With PBEsol, we obtain for cubic BaFeO<sub>3</sub> (+1.2% biaxial strain in the (111) plane) a V/N of 12 Å³/atom. Experiment gives unstrained BaFeO3 (R3m) a volume of 13.08 Å³/atom (293 K, diffraction).